First-principles data

r2SCAN0 run on cesium silver bismuth chloride double perovskite (space group Fm-3m) finished: shear modulus of a randomly oriented polycrystal = 10.4 GPa, isotropic Young's modulus = 27.7 GPa, aggregate Poisson's ratio = 0.334, single-crystal elastic constant C11 = 46.0 GPa, single-crystal elastic constant C12 = 18.7 GPa, single-crystal elastic constant C13 = 18.7 GPa; vs experiment: C11 = 42.8 GPa (single crystal, 293 K, Brillouin light scattering), C12 = 21.2 GPa (single crystal, 293 K, Brillouin light scattering)
PBE+D3 run on Cs2AgBiBr6 (space group Fm-3m) finished: shear modulus of a randomly oriented polycrystal = 9.22 GPa, isotropic Young's modulus = 24.6 GPa, aggregate Poisson's ratio = 0.333, single-crystal elastic constant C11 = 41.8 GPa, single-crystal elastic constant C12 = 15.9 GPa, single-crystal elastic constant C13 = 15.9 GPa; vs experiment: Young's modulus = 22.6 GPa, C11 = 44.5 GPa (by inelastic x-ray scattering, on a single crystal), C12 = 19.4 GPa (single crystal, 293 K, Brillouin light scattering)